DFT results

We ran GGA-PBEsol on FrInTe₂ (P6₃/mmc) and found that its lowest zone-center optical phonon frequency (negative if imaginary) is 24.38 cm⁻¹.

We ran r²SCAN and r²SCAN+rVV10 on rock salt BrCs (Fm3̄m) and found that its electronic contribution to the dielectric constant is 2.50, its phonon contribution to the static permittivity is 2.36, its optical index n is 1.58, its birefringence is 0.000, its optical reflectivity at photon energies below Eg is 0.051 and its clamped-ion polarisability is 7.49 Å³ per formula unit. Measurements on BrCs (CsCl structure, Pm-3m) find an electronic permittivity of 2.78 (290 K). Measurements on BrCs (Pm-3m) find a refractive index of 1.709 (at 500 nm, 300 K).

When Cu₄PdPt (F4̄3m) is calculated with r²SCAN, the distance between nearest copper atoms is 2.37 Å, the Pd–Cu nearest-neighbor distance is 2.78 Å and the Pt–Cu nearest-neighbor distance is 2.78 Å.

When F substituting for O (next to 4 Mg and 2 Ni) in MgNiO2 (Pmmm) (1 in 24) is calculated with r²SCAN, the substitution energy is 1.08 eV.

When a neutral missing Ir atom (v_Ir) in Ir₂PdSi₂ (P4/mbm) (40-atom supercell, referenced to the pure elements) is calculated with HSE06 (remark: doubtful: it includes the strain energy of another functional's geometry), the defect formation enthalpy ΔHf is 1.51 eV.

When AlAs₈Ga₄In₃ (Pm) (-1% isotropic strain within the (010) plane) is calculated with LDA, the V/N is 23.9 Å³/atom.

When InZn (P2₁/m) is calculated with r²SCAN, the ε2 at 3 eV excluding the intraband (Drude) term is 8.6 and the ε2 at 5 eV excluding the intraband (Drude) term is 1.6.

When O₅V₄ (I4/m) is calculated with r²SCAN, the maximum local magnetic moment is 1.70 μ_B.

When Li₂MoO₆Pa (P1̄) is calculated with r²SCAN, the protactinium 6d occupation number per atom is 1.6, the mean energy of the filled protactinium 6d states measured from the valence band edge is -5.43 eV, the protactinium 5f occupation number per atom is 1.5, the mean energy of the filled protactinium 5f states measured from the valence band edge is -3.98 eV, the molybdenum 4d occupation number per atom is 3.5 and the mean energy of the filled molybdenum 4d states measured from the valence band edge is -5.39 eV.

When PdS₄Sc₆ (Cmcm) is calculated with r²SCAN, the maximum ρλ over the transport axes is 37.6 ×10⁻¹⁶ Ω m².

We ran GGA-PBEsol on Fe substituting for Si in La2SiO5 (P21/c) (1 in 4) and found that its calculated energy gap between occupied and unoccupied states is 0.922 eV.

When a (010) slab of ordered Mg₀.₅Cd₀.₅Te (Amm2) (outermost layer a half layer of CdTe, subsurface MgTe) is calculated with r²SCAN+rVV10, the outward relaxation of surface Te atoms relative to the slab center is -0.01 Å and the outward relaxation of surface Cd atoms relative to the slab center is -0.49 Å.

When a missing O atom (v_O) in K₅Mo₄Na₃O₁₆ (P1) (position 1a, x/a = 0.76, y/b = 0.05, z/c = 0.67) is calculated with HSE06, the (0/2+) level relative to the valence band maximum is 3.78 eV and the (0/2+) level's depth below the conduction band minimum is 2.10 eV.

When Ag₄Br₂S (P2₁/m) is calculated with r²SCAN+rVV10 shifted to the HSE06 gap, the index of refraction at 589 nm for light polarized 32° from the c-axis is 2.60, the n (E ∥ b, λ = 589 nm) is 2.76 and the refractive index at 589 nm in a direction 17° from the a axis is 2.88.

We ran r²SCAN on AuGaMg₂ (P2₁/m) and found that its shear modulus is 29.8 GPa, its Young's modulus (Y) is 77.8 GPa, its Poisson ratio is 0.31, its volumetric mass density is 7.06 g/cm3, its incompressibility K is 61.2 GPa and its universal anisotropy index A^U is 1.6.

We ran r²SCAN on AgLuOTe (P4/nmm) and found that its me* is 0.22 mₑ.

We ran SevenNet-0+D3(BJ) (machine-learned potential) on Te-site Sb (Sb_Te) in Se₂TeY₂ (Immm) (1-in-7 replacement) and found that its substitution energy is 1.16 eV.

We ran r²SCAN on Pd2AgAu (P4/mmm) and found that its zz component of the Pd electric-field-gradient tensor in its principal axis system is -2.35 ×10²¹ V/m², its asymmetry parameter of the electric field gradient at Pd is 0.78, its magnitude of the Pd quadrupole coupling constant is 37.5 MHz, its highest ν_NQR(Pd) is 10.3 MHz, its zz component of the Ag electric-field-gradient tensor in its principal axis system is 0.58 ×10²¹ V/m² and its asymmetry parameter of the electric field gradient at Ag is 0.00.

We ran r²SCAN on CsZn4P3 (P4/mmm) and found that its bulk elastic modulus is 44 GPa.

We ran HSE06 on SrIn2O4 (Pnma) and found that its V/N is 13.2 Å³/atom. In experiments on it, the volume is 13.10 Å³/atom (diffraction).

When ordered Ga₀.₅Al₀.₅Se (P6̄m2) is calculated with LDA, the E_form is -0.62 eV/atom.

When C₆H₂Cl₃OTl (C2/c) is calculated with r²SCAN+rVV10, the band-gap shift per unit pressure is -117 meV/GPa, the calculated derivative of the band gap with respect to ln V is 1.69 eV, the calculated direct-gap volume deformation potential aV is 0.73 eV and the incompressibility K is 14.4 GPa.

We ran r²SCAN+rVV10 on Au₂BaF₁₂ (P4̄m2) and found that its exfoliation energy per unit area is 9.5 meV/Å², its per-atom exfoliation energy is 24 meV/atom, its interlayer binding energy without relaxation of the isolated layer is 11.8 meV/Å² and its IE (monolayer) is 10.48 eV.

When BiGaSbSr₂ (Pmmn) is calculated with r²SCAN+rVV10, the bulk elastic modulus is 33 GPa.